Simulation summary

compound; symmetry; system; method; remark; magnetic moment per atom [μ_B/atom]; experiment
Sc3Ga4; Immm; -; DFT-r2SCAN; -; 0.00; -
CaCrF5; Immm; -; SCAN+rVV10; -; 0.00; -
tetragonal HfO2; -; -; DFT-r2SCAN; -; 0.00; -
Rb2Hg2UBr6; C2/m; -; r2SCAN+rVV10; -; 0.00; -
Heusler Co2MnSi; Fm-3m; -; vdW-DF3-opt2; -; 1.25; saturation moment per atom 1.242 μB (L2_1 Heusler, 5 K, SQUID magnetometry)
RhAs2O6; C2/m; -; DFT-r2SCAN; -; 0.00; -
SbSI; P-3m1; -; r2SCAN+D4; -; 0.00; -
LiMgPdSn-type MnFeCoGa; -; 1/1 superlattice; MS-PBEl; doubtful; 0.75; MnFeCoGa (F-43m): saturation moment per atom 0.8025 μB (5 K, SQUID magnetometry)
NbWFe4; P63mc; -; DFT-PBEsol; -; 0.24; -
Co3Ag2Ru3; P3m1; -; DFT-HSE06; not the ground state; 1.21; -
VMn2Al; Fm-3m; -; LDA (VWN); doubtful; 0.51; saturation moment per atom 0.485 μB (L21, 5 K)
CrAu2; C2/m; -; DFT-r2SCAN; -; 0.00; -
Ni4Cu3; I4/mmm; -; MS-B86bl; -; 0.30; -
Pt2ThSe4; Cmmm; -; r2SCAN+rVV10; -; 0.00; -
Fe15Pd; Pm-3m; -; DFT-r2SCAN; -; 2.54; -
ScCuSi2As4; I-4; -; DFT-r2SCAN; -; 0.00; -
Sc2Zn; Cmcm; -; DFT-r2SCAN; -; 0.00; -
KNa2UF6; R3; -; r2SCAN+U; -; 0.30; -
Sr2LaPt; Pnma; -; DFT-r2SCAN; -; 0.07; -
Ni4Te3SO4; I4mm; ↑↓↑↓ spin stacking of (110) planes; BEEF-vdW; -; 0.02; -
TlAgMnCl4; P21/m; -; r2SCAN+U+rVV10; -; 0.00; -
HgPuI2; R3m; -; r2SCAN+rVV10; -; 1.50; -
Ga6As; R-3m; -; DFT-r2SCAN; -; 0.00; -
U2NpN6; C2/m; -; DFT-r2SCAN; -; 0.11; -
Ba2LaTi2O7; I4/mmm; -; r2SCAN+U; -; 0.00; -
FeCo2Si; P4/mmm; constrained to the FeCo2Ga lattice; DFT (LDA); -; 1.26; unstrained FeCo2Si (L2_1, Fm-3m): saturation moment per atom 1.477 μB (10.2 K)
Mn5Co6Ga; Cmmm; -; DFT-r2SCAN; -; 1.67; -
Mg2Sc2MoWO8; C2/m; uniaxial strain ∥ [010]: -0.75%; DFT-HSE06; not the ground state; 0.00; -
Cs2NiF5; P4/mmm; -; rMS-RPBEl; -; 0.00; -
Fe3Co4Ga; P4/mmm; -; DFT-r2SCAN; -; 1.87; -
SmNiRuGe2; I-4m2; at 4.5 GPa; optB88-vdW+U+SOC; -; 1.11; -
Li2NiMn3O8; P4332; -; r2SCAN+U; -; 0.50; saturation moment per atom 0.4571 μB (cation-ordered cubic spinel, powder, 2 K, VSM magnetization isotherm)